{"compound": "AgSbO3", "space_group": "Fd-3m", "experiment": "band gap 2.3 eV (powder, spectroscopic ellipsometry)", "method": "HSE06", "calculated band-gap energy [eV]": 2.11}
{"compound": "PbHfO3", "space_group": "I4cm, no. 108", "experiment": "PbHfO3 (perovskite, Pbam): band gap 3.4 eV (optical measurement)", "method": "HSE06", "calculated band-gap energy [eV]": 3.74}
{"compound": "NaLi3Zn2O4", "space_group": "C2, no. 5", "method": "r2SCAN", "calculated band-gap energy [eV]": 2.74}
{"compound": "antifluorite Rb2O", "space_group": "Fm-3m", "method": "DD-r²SCANH with spin-orbit coupling", "calculated band-gap energy [eV]": 4.08}
{"compound": "KLi5P2", "space_group": "R-3m, no. 166", "method": "HSE06", "calculated band-gap energy [eV]": 1.65}
{"compound": "Li2YScO4", "space_group": "P2/c, no. 13", "method": "DD-r²SCANH with spin-orbit coupling", "calculated band-gap energy [eV]": 7.37}
{"compound": "Cs3Cu3P2", "space_group": "R-3m, no. 166", "method": "DD-r²SCANH with spin-orbit coupling", "calculated band-gap energy [eV]": 2.15}
{"compound": "KCuS", "space_group": "Pnma, no. 62", "method": "DD-r²SCANH with spin-orbit coupling", "calculated band-gap energy [eV]": 3.71}
{"compound": "AgAuCl4", "space_group": "C2/c", "method": "HSE06", "calculated band-gap energy [eV]": 1.85}
{"compound": "CdCl2", "space_group": "R-3m, no. 166", "experiment": "band gap 6.4 eV (single crystal, near-normal-incidence reflectance)", "method": "LDA", "calculated band-gap energy [eV]": 3.08}
{"compound": "KYS2", "space_group": "R-3m, no. 166", "system": "-1.5% biaxial strain in the (0001) plane", "experiment": "KYS2 (R-3m): band gap 4.01 eV (doped, band edge in photoluminescence excitation)", "method": "PBEsol", "calculated band-gap energy [eV]": 2.05}
{"compound": "BaGaSiH", "space_group": "P3m1", "method": "DD-RSH-CAM with spin-orbit coupling", "calculated band-gap energy [eV]": 0.95}
{"compound": "SnPbSi4Ge6", "space_group": "C222, no. 21", "method": "LDA", "calculated band-gap energy [eV]": 0.00}
{"compound": "K2RhInH6", "space_group": "Fm-3m, no. 225", "method": "HSE06", "calculated band-gap energy [eV]": 0.91}
{"compound": "NO2Cl", "space_group": "P-421m, no. 113", "method": "optB86b-vdW", "calculated band-gap energy [eV]": 3.10}
{"compound": "Ti4Mo2CN", "space_group": "P-3m1, no. 164", "method": "LDA", "calculated band-gap energy [eV]": 0.00}